Simulation summary

With DFT (PBEsol), we obtain for Ta3Au in P4/mmm a softest optical mode frequency at q = 0 (negative if unstable) of 104.7 1/cm, a mean coefficient of linear thermal expansion at T = 300 K of 7.537 ppm/°C, a Grüneisen constant γ at 300 K of 2.031, a molar heat capacity at constant pressure and 300 K of 100.68 J/(mol K) and a S_298.15 of 166.72 J/(mol K). With DFT (PBEsol), we obtain for AlAs₂Ga in Pmm2 a softest optical mode frequency at q = 0 (negative if unstable) of 60.25 1/cm, a mean coefficient of linear thermal expansion at T = 300 K of 4.572 ppm/°C, a Grüneisen constant γ at 300 K of 0.590, a molar heat capacity at constant pressure and 300 K of 90.84 J/(mol K) and a S_298.15 of 122.96 J/(mol K). Calculations on In₂Mg₆N in Fm3̄m with DFT (PBEsol) yield a softest optical mode frequency at q = 0 (negative if unstable) of 87.03 1/cm, a mean coefficient of linear thermal expansion at T = 300 K of 19.26 ppm/°C, a Grüneisen constant γ at 300 K of 1.539, a molar heat capacity at constant pressure and 300 K of 212.85 J/(mol K) and a S_298.15 of 274.32 J/(mol K). Calculations on InN₃Sc₂ in P2₁/m with PET-OMAD-S (machine-learned potential) yield a softest optical mode frequency at q = 0 (negative if unstable) of 114.7 1/cm, a mean coefficient of linear thermal expansion at T = 300 K of 9.540 ppm/°C, a Grüneisen constant γ at 300 K of 1.913, a molar heat capacity at constant pressure and 300 K of 120.96 J/(mol K) and a S_298.15 of 113.58 J/(mol K). Calculations on EuGe2-type BaSi₂ with DFT (PBEsol) yield a softest optical mode frequency at q = 0 (negative if unstable) of 145.0 1/cm, a mean coefficient of linear thermal expansion at T = 300 K of 10.51 ppm/°C, a linear thermal expansion coefficient perpendicular to the c axis at 300 K of 12.25 ppm/°C, a c-axis coefficient of thermal expansion (CTE) at 300 K of 7.048 ppm/°C, a Grüneisen constant γ at 300 K of 1.144 and a molar heat capacity at constant pressure and 300 K of 69.72 J/(mol K). In experiments on BaSi2 (Pnma), the linear thermal expansion coefficient is 8.2 10⁻⁶/K (293 to 923 K). With r2SCAN meta-GGA, we obtain for CdAs2 in Pna21 a softest optical mode frequency at q = 0 (negative if unstable) of 41.22 1/cm, a mean coefficient of linear thermal expansion at T = 300 K of 6.984 ppm/°C, a Grüneisen constant γ at 300 K of 0.739, a molar heat capacity at constant pressure and 300 K of 71.40 J/(mol K) and a S_298.15 of 115.92 J/(mol K). With r2SCAN meta-GGA, we obtain for Mo₂NiPt in Pmmm a softest optical mode frequency at q = 0 (negative if unstable) of 117.6 1/cm, a mean coefficient of linear thermal expansion at T = 300 K of 8.178 ppm/°C, a Grüneisen constant γ at 300 K of 2.358, a molar heat capacity at constant pressure and 300 K of 98.32 J/(mol K) and a S_298.15 of 133.32 J/(mol K). Calculations on AlTa in Cmmm with DFT (PBEsol) yield a softest optical mode frequency at q = 0 (negative if unstable) of 173.7 1/cm, a mean coefficient of linear thermal expansion at T = 300 K of 7.313 ppm/°C, a Grüneisen constant γ at 300 K of 1.564, a molar heat capacity at constant pressure and 300 K of 46.44 J/(mol K) and a S_298.15 of 58.42 J/(mol K). In the lab, AlTa (phase not stated) shows a linear thermal expansion coefficient of 11.43 10⁻⁶/K. With PET-OMAD-S (machine-learned potential), we obtain for AlBN₂ in Pmn2₁ a softest optical mode frequency at q = 0 (negative if unstable) of 291.4 1/cm, a mean coefficient of linear thermal expansion at T = 300 K of 3.215 ppm/°C, a Grüneisen constant γ at 300 K of 0.913, a molar heat capacity at constant pressure and 300 K of 51.32 J/(mol K) and a S_298.15 of 30.556 J/(mol K). With PET-OMAD-S (machine-learned potential), we obtain for O₄VY in I4₁/amd a softest optical mode frequency at q = 0 (negative if unstable) of 102.3 1/cm, a mean coefficient of linear thermal expansion at T = 300 K of 4.066 ppm/°C, a Grüneisen constant γ at 300 K of 0.679, a molar heat capacity at constant pressure and 300 K of 112.20 J/(mol K) and a S_298.15 of 116.16 J/(mol K). Measurements on O4VY (I41/amd) find a linear thermal expansion coefficient of 7.3 10⁻⁶/K and a heat capacity of 115 J/(mol K) (zircon, 298 K). Calculations on CsK₂Sb in Fm3̄m with PET-OMAD-S (machine-learned potential) yield a softest optical mode frequency at q = 0 (negative if unstable) of 51.47 1/cm, a mean coefficient of linear thermal expansion at T = 300 K of 38.15 ppm/°C, a Grüneisen constant γ at 300 K of 1.477, a molar heat capacity at constant pressure and 300 K of 103.52 J/(mol K) and a S_298.15 of 213.80 J/(mol K). Calculations on Cd₄SSe₂Te in P4̄m2 with DFT (PBEsol) yield a softest optical mode frequency at q = 0 (negative if unstable) of 27.75 1/cm, a mean coefficient of linear thermal expansion at T = 300 K of 4.474 ppm/°C, a Grüneisen constant γ at 300 K of 0.494, a molar heat capacity at constant pressure and 300 K of 191.92 J/(mol K) and a S_298.15 of 340.72 J/(mol K). With DFT (PBEsol), we obtain for CdMgO₂ in Pmmn a softest optical mode frequency at q = 0 (negative if unstable) of 94.01 1/cm, a mean high-frequency relative permittivity of 4.831, a mean coefficient of linear thermal expansion at T = 300 K of 12.50 ppm/°C, a Grüneisen constant γ at 300 K of 1.835, a molar heat capacity at constant pressure and 300 K of 85.28 J/(mol K) and a S_298.15 of 88.44 J/(mol K). Calculations on Bi₂O₂Se in I4/mmm (at 10 GPa) with PET-OMAD-S (machine-learned potential) yield a softest optical mode frequency at q = 0 (negative if unstable) of 79.06 1/cm, a mean coefficient of linear thermal expansion at T = 300 K of 11.71 ppm/°C, a linear thermal expansion coefficient perpendicular to the c axis at 300 K of 4.894 ppm/°C, a c-axis coefficient of thermal expansion (CTE) at 300 K of 25.34 ppm/°C, a Grüneisen constant γ at 300 K of 2.085 and a molar heat capacity at constant pressure and 300 K of 112.35 J/(mol K). In experiments on Bi2O2Se (I4/mmm) at ambient pressure, the linear thermal expansion coefficient is 28.2 10⁻⁶/K (along c, 298 to 398 K, X-ray diffraction). Calculations on MgNb2B6 in P6/mmm with r2SCAN meta-GGA yield a softest optical mode frequency at q = 0 (negative if unstable) of 237.9 1/cm, a mean coefficient of linear thermal expansion at T = 300 K of 5.716 ppm/°C, a Grüneisen constant γ at 300 K of 1.522, a molar heat capacity at constant pressure and 300 K of 141.12 J/(mol K) and a S_298.15 of 102.78 J/(mol K). With DFT (PBEsol), we obtain for YSc4GaN6 in P-3m1 a softest optical mode frequency at q = 0 (negative if unstable) of 84.17 1/cm, a mean coefficient of linear thermal expansion at T = 300 K of 9.435 ppm/°C, a Grüneisen constant γ at 300 K of 2.020, a molar heat capacity at constant pressure and 300 K of 239.2 J/(mol K) and a S_298.15 of 222.0 J/(mol K). Calculations on Cd₅STe₄ in I4̄m2 with r2SCAN meta-GGA yield a softest optical mode frequency at q = 0 (negative if unstable) of 30.34 1/cm, a mean coefficient of linear thermal expansion at T = 300 K of 4.654 ppm/°C, a Grüneisen constant γ at 300 K of 0.503, a molar heat capacity at constant pressure and 300 K of 242.4 J/(mol K) and a S_298.15 of 463.1 J/(mol K). Calculations on HfSiC2 in P63mc with r2SCAN meta-GGA yield a softest optical mode frequency at q = 0 (negative if unstable) of 51.37 1/cm, a mean coefficient of linear thermal expansion at T = 300 K of 3.057 ppm/°C, a linear thermal expansion coefficient perpendicular to the c axis at 300 K of 5.430 ppm/°C, a c-axis coefficient of thermal expansion (CTE) at 300 K of -1.691 ppm/°C, a Grüneisen constant γ at 300 K of 0.748 and a molar heat capacity at constant pressure and 300 K of 67.92 J/(mol K). With DFT (PBEsol), we obtain for BiO₄P in I4₁/a a softest optical mode frequency at q = 0 (negative if unstable) of 80.81 1/cm, a mean coefficient of linear thermal expansion at T = 300 K of 9.985 ppm/°C, a Grüneisen constant γ at 300 K of 1.798, a molar heat capacity at constant pressure and 300 K of 106.14 J/(mol K) and a S_298.15 of 115.56 J/(mol K). In the lab, BiO4P (monoclinic, P21/c) shows a standard entropy of 123 J/(mol K). With PET-OMAD-S (machine-learned potential), we obtain for AsCaFZn in P4/nmm a softest optical mode frequency at q = 0 (negative if unstable) of 80.14 1/cm, a mean coefficient of linear thermal expansion at T = 300 K of 15.72 ppm/°C, a Grüneisen constant γ at 300 K of 1.272, a molar heat capacity at constant pressure and 300 K of 94.88 J/(mol K) and a S_298.15 of 128.68 J/(mol K). With DFT (PBEsol), we obtain for GaN₃Sc₂ in Immm a softest optical mode frequency at q = 0 (negative if unstable) of 93.68 1/cm, a mean coefficient of linear thermal expansion at T = 300 K of 11.02 ppm/°C, a Grüneisen constant γ at 300 K of 2.322, a molar heat capacity at constant pressure and 300 K of 119.28 J/(mol K) and a S_298.15 of 109.68 J/(mol K). With r2SCAN meta-GGA, we obtain for In₃NP₂ in Imm2 a softest optical mode frequency at q = 0 (negative if unstable) of 70.52 1/cm, a mean coefficient of linear thermal expansion at T = 300 K of 4.873 ppm/°C, a Grüneisen constant γ at 300 K of 0.742, a molar heat capacity at constant pressure and 300 K of 130.92 J/(mol K) and a S_298.15 of 173.94 J/(mol K). With DFT (PBEsol), we obtain for GeHf3O8 in P2/m a softest optical mode frequency at q = 0 (negative if unstable) of 86.74 1/cm, a molar heat capacity at constant pressure and 300 K of 228.7 J/(mol K) and a S_298.15 of 238.7 J/(mol K). Calculations on As₂In₃P in Imm2 with PET-OMAD-S (machine-learned potential) yield a softest optical mode frequency at q = 0 (negative if unstable) of 52.46 1/cm, a mean coefficient of linear thermal expansion at T = 300 K of 5.324 ppm/°C, a Grüneisen constant γ at 300 K of 0.637, a molar heat capacity at constant pressure and 300 K of 140.94 J/(mol K) and a S_298.15 of 221.46 J/(mol K). Calculations on CaAl2C2 in P-3m1 with r2SCAN meta-GGA yield a softest optical mode frequency at q = 0 (negative if unstable) of 202.1 1/cm, a mean coefficient of linear thermal expansion at T = 300 K of 7.260 ppm/°C, a linear thermal expansion coefficient perpendicular to the c axis at 300 K of 5.333 ppm/°C, a c-axis coefficient of thermal expansion (CTE) at 300 K of 11.11 ppm/°C, a Grüneisen constant γ at 300 K of 1.254 and a molar heat capacity at constant pressure and 300 K of 90.30 J/(mol K). With PET-OMAD-S (machine-learned potential), we obtain for W2Cu in Fmmm a softest optical mode frequency at q = 0 (negative if unstable) of 63.25 1/cm, a mean coefficient of linear thermal expansion at T = 300 K of 8.660 ppm/°C, a Grüneisen constant γ at 300 K of 2.263, a molar heat capacity at constant pressure and 300 K of 72.72 J/(mol K) and a S_298.15 of 106.08 J/(mol K). With PET-OMAD-S (machine-learned potential), we obtain for Ag₃Ga in Pm3̄m a softest optical mode frequency at q = 0 (negative if unstable) of 90.28 1/cm, a mean coefficient of linear thermal expansion at T = 300 K of 24.04 ppm/°C, a Grüneisen constant γ at 300 K of 2.900, a molar heat capacity at constant pressure and 300 K of 103.44 J/(mol K) and a S_298.15 of 174.96 J/(mol K). Calculations on C15 Cr₂Zr with DFT (PBEsol) yield a softest optical mode frequency at q = 0 (negative if unstable) of 188.5 1/cm, a mean coefficient of linear thermal expansion at T = 300 K of 6.149 ppm/°C, a Grüneisen constant γ at 300 K of 1.347, a molar heat capacity at constant pressure and 300 K of 70.62 J/(mol K) and a S_298.15 of 82.77 J/(mol K). Experimentally, it has a linear thermal expansion coefficient of 10.3 10⁻⁶/K (298 to 1073 K, high-temperature X-ray diffraction). Experimentally, Zr0.3333Cr0.6667 (alloy, P63/mmc) has a standard entropy of 28.46 J/(mol K) (298 K, relaxation calorimetry from 1.8 K). With PET-OMAD-S (machine-learned potential), we obtain for hcp Sr in P63/mmc a softest optical mode frequency at q = 0 (negative if unstable) of 42.08 1/cm, a mean coefficient of linear thermal expansion at T = 300 K of 23.00 ppm/°C, a linear thermal expansion coefficient perpendicular to the c axis at 300 K of 23.81 ppm/°C, a c-axis coefficient of thermal expansion (CTE) at 300 K of 21.38 ppm/°C, a Grüneisen constant γ at 300 K of 1.028 and a molar heat capacity at constant pressure and 300 K of 25.23 J/(mol K). In the lab, Sr (Fm-3m) shows a linear thermal expansion coefficient of 22.5 10⁻⁶/K (298 K, CRC Handbook value) and a Grüneisen parameter of 1. In the lab, Sr (fcc, Fm-3m) shows a linear thermal expansion coefficient of 23 10⁻⁶/K (293 K) and a heat capacity of 26.4 J/(mol K). Calculations on MoNb₂W in Pmmm with PET-OMAD-S (machine-learned potential) yield a softest optical mode frequency at q = 0 (negative if unstable) of 149.9 1/cm, a mean coefficient of linear thermal expansion at T = 300 K of 6.000 ppm/°C, a Grüneisen constant γ at 300 K of 1.583, a molar heat capacity at constant pressure and 300 K of 94.96 J/(mol K) and a S_298.15 of 128.24 J/(mol K). Calculations on hcp Ba in P6₃/mmc with PET-OMAD-S (machine-learned potential) yield a softest optical mode frequency at q = 0 (negative if unstable) of 26.25 1/cm, a mean coefficient of linear thermal expansion at T = 300 K of 22.33 ppm/°C, a linear thermal expansion coefficient perpendicular to the c axis at 300 K of 24.00 ppm/°C, a c-axis coefficient of thermal expansion (CTE) at 300 K of 18.99 ppm/°C, a Grüneisen constant γ at 300 K of 0.627 and a molar heat capacity at constant pressure and 300 K of 25.14 J/(mol K). Measurements on it find a heat capacity of 26.4 J/(mol K) (II, 298 K). Measurements on Ba (Im-3m) find a linear thermal expansion coefficient of 18 10⁻⁶/K (350 K) and a Grüneisen parameter of 0.9 (298 K, approximate). Measurements on Ba (bcc, Im-3m) find a linear thermal expansion coefficient of 19 10⁻⁶/K (273 to 373 K) and a linear thermal expansion coefficient of 19 10⁻⁶/K (293 K). Calculations on ikunolite (Bi₄S₃) with PET-OMAD-S (machine-learned potential) yield a softest optical mode frequency at q = 0 (negative if unstable) of 28.28 1/cm, a mean coefficient of linear thermal expansion at T = 300 K of 9.118 ppm/°C, a Grüneisen constant γ at 300 K of 0.726, a molar heat capacity at constant pressure and 300 K of 170.24 J/(mol K) and a S_298.15 of 316.19 J/(mol K).